Simulation summary

L21 NbCo2Al, +1.6% biaxial strain parallel to (001), zero out-of-plane strain | r2SCAN | N(E) within ~0.2 eV of E_F 0.215 states/eV per atom | mean Fermi velocity ⟨v_F⟩ 4.502 10⁵ m/s | spin polarization near the Fermi level 99.91 % | largest on-site spin moment 1.213 Bohr magnetons | elastic strain energy 9.129 meV per atom | half-trace of the in-plane stress tensor (compression negative) 6.752 GPa [experiment: unstrained NbCo2Al (Fm-3m): ordered moment 0.67 μB (for Co)]
Sr2Pd2Bi3 [C2/m], (100) surface, 5.3 Å film | r2SCAN | N(E) within ~0.2 eV of E_F 0.279 states/eV per atom
NiSi [P4/nmm] | SCAN | N(E) within ~0.2 eV of E_F 0.272 states/eV per atom | mean Fermi velocity ⟨v_F⟩ 5.983 10⁵ m/s
LaCuO [P4/nmm] | r2SCAN+D4 | N(E) within ~0.2 eV of E_F 0.228 states/eV per atom
Cr3Ni5 [Cmmm] | LDA (remark: doubtful) | N(E) within ~0.2 eV of E_F 1.342 states/eV per atom | spin polarization near the Fermi level 36.09 % | largest on-site spin moment 1.036 Bohr magnetons
Cu5Sn [R32], under +1.5% shear between [1-100] and [0001] | r2SCAN | N(E) within ~0.2 eV of E_F 0.271 states/eV per atom | elastic strain energy 0.454 meV per atom | shear stress component 0.752 GPa
W7Ag [Cmmm], (010) surface, 11.1 Å film | r2SCAN | N(E) within ~0.2 eV of E_F 0.676 states/eV per atom
Ti3Co7 [C2/m], 10 GPa | r2SCAN-L | N(E) within ~0.2 eV of E_F 0.938 states/eV per atom
rock-salt hafnium mononitride, +2.4% axial strain in the [111] direction | LDA (VWN) | N(E) within ~0.2 eV of E_F 0.308 states/eV per atom | mean Fermi velocity ⟨v_F⟩ 10.54 10⁵ m/s
LaNiGa [C2/m] | HSE06 | N(E) within ~0.2 eV of E_F 0.527 states/eV per atom
MgZrAu [P-62m] | HSE06 | N(E) within ~0.2 eV of E_F 0.496 states/eV per atom | elastic stiffness constant C11 155.4 GPa | elastic stiffness constant C12 65.98 GPa | elastic stiffness constant C13 111.2 GPa | elastic stiffness constant C33 102.9 GPa | elastic stiffness constant C44 74.79 GPa
PdAuAg2Si6 [P2] | PBEsol | N(E) within ~0.2 eV of E_F 0.357 states/eV per atom